{"compound": "Sb₄Ta₂O₁₁", "space_group": "P-1", "system": "(001) plane strained biaxially by +3%", "method": "HSE06 hybrid DFT", "calculated E_gap [eV]": 3.88}
{"compound": "Rb₂PoCl₆", "space_group": "Fm-3m", "method": "HSE06 hybrid DFT", "calculated E_gap [eV]": 3.94}
{"compound": "Ce₄ON₃", "space_group": "Cmmm", "method": "r2SCAN meta-GGA", "calculated E_gap [eV]": 0.00}
{"compound": "Ga₂BaSe₂S₂", "space_group": "Cccm", "method": "HSE06 hybrid DFT", "calculated E_gap [eV]": 3.16}
{"compound": "Mg3HgS2Te2", "space_group": "P3m1", "method": "HSE06 hybrid DFT", "calculated E_gap [eV]": 1.30}
{"compound": "T2-Al₂MgC₂", "method": "GGA-PBEsol", "calculated E_gap [eV]": 1.65}
{"compound": "Rh₅MnTi₄", "space_group": "P4/mmm", "method": "r2SCAN meta-GGA", "calculated E_gap [eV]": 0.00}
{"compound": "GaCa₂Sr", "space_group": "Pnma", "method": "r2SCAN meta-GGA", "calculated E_gap [eV]": 0.00}
{"compound": "PuBi₂CaO₈", "space_group": "Cmmm", "method": "HSE06 hybrid DFT", "calculated E_gap [eV]": 0.00}
{"compound": "scandium sesquitelluride", "space_group": "R-3m", "method": "HSE06 hybrid DFT", "calculated E_gap [eV]": 1.10}
{"compound": "RhSiTe₃", "space_group": "R-3", "method": "r2SCAN+rVV10", "calculated E_gap [eV]": 0.53}
{"compound": "IrLu", "space_group": "P6₃/mmc", "method": "HSE12s", "calculated E_gap [eV]": 0.00}
{"compound": "In₇N₃Sb₂As₂", "space_group": "P1", "method": "r2SCAN meta-GGA", "calculated E_gap [eV]": 0.00}
{"compound": "Co₂SbTe₃", "space_group": "Pm", "method": "HSE06 hybrid DFT", "calculated E_gap [eV]": 0.00}
{"compound": "spinel tritin tetranitride", "method": "DD-RSH-CAM with spin-orbit coupling", "calculated E_gap [eV]": 1.66, "experiment": "band gap = 1.6 eV (powder, soft X-ray absorption and emission spectroscopy)"}
{"compound": "Ra₂Rb₂O₃", "space_group": "C2/m", "method": "HSE06 hybrid DFT", "calculated E_gap [eV]": 1.67}
{"compound": "C₈H₄N₂S₂", "space_group": "P2₁/c", "method": "HSE06+D3", "calculated E_gap [eV]": 3.87}
{"compound": "Co₂CuFeLa₄Ge₈", "space_group": "Cm", "system": "under 2.5 GPa pressure", "method": "DFT-LDA", "calculated E_gap [eV]": 0.00}
{"compound": "Al₂GaN₃", "space_group": "P-3m1", "system": "under 8 GPa pressure", "method": "HSE06 hybrid DFT", "calculated E_gap [eV]": 4.56, "experiment": "Al2GaN3 (alloy, P63mc): band gap = 4.87 eV (film, optical transmittance and reflectance)"}
{"compound": "GeC", "space_group": "P2/m", "system": "sheet, 3 layers", "method": "HSE06+D3(BJ)", "calculated E_gap [eV]": 0.40}
{"compound": "Co₂CdP₂", "space_group": "I4/mmm", "system": "(100) plane strained biaxially by +1.5%", "method": "r2SCAN+SOC", "calculated E_gap [eV]": 0.00}
{"compound": "Pb2V2O5(SeO3)2", "space_group": "P-1", "method": "HSE06 hybrid DFT", "calculated E_gap [eV]": 3.66, "experiment": "Pb2V2O5(SeO3)2 (triclinic): band gap = 2.39 eV"}
{"compound": "MnSrRbBr₅", "space_group": "C2/c", "method": "HSE06 hybrid DFT", "calculated E_gap [eV]": 4.96}
{"compound": "NpKRb₂O₄", "space_group": "C2/m", "method": "HSE06 hybrid DFT", "calculated E_gap [eV]": 3.37}
{"compound": "In₃CuSb₂Te₂", "space_group": "P-4m2", "method": "TASK", "calculated E_gap [eV]": 0.37}
{"compound": "FrCsAu6Se4", "space_group": "C2/m", "system": "+2.4% biaxial strain in the (010) plane", "method": "GGA-PBEsol", "calculated E_gap [eV]": 1.52}
{"compound": "ZrLi₈O₆", "space_group": "R-3", "method": "HSE06 hybrid DFT", "calculated E_gap [eV]": 6.65}
{"compound": "InPtTi₂", "space_group": "P4/mmm", "method": "HSE06 hybrid DFT", "calculated E_gap [eV]": 0.00}
{"compound": "BiYbBr₆", "space_group": "R3", "method": "r2SCAN+rVV10", "calculated E_gap [eV]": 0.15}
{"compound": "cubic Laves phase Pt₂La", "method": "r2SCAN meta-GGA", "calculated E_gap [eV]": 0.00, "experiment": "band gap = 0 eV (a metal, no gap)"}
{"compound": "Ir₄Fe₂Cr₃", "space_group": "Immm", "method": "PBEsol+DMFT", "remark": "not the ground state", "calculated E_gap [eV]": 0.00}
{"compound": "KGdTe2", "space_group": "R-3m", "system": "+1.6% uniaxial strain along [0001]", "method": "r2SCAN0", "calculated E_gap [eV]": 2.48}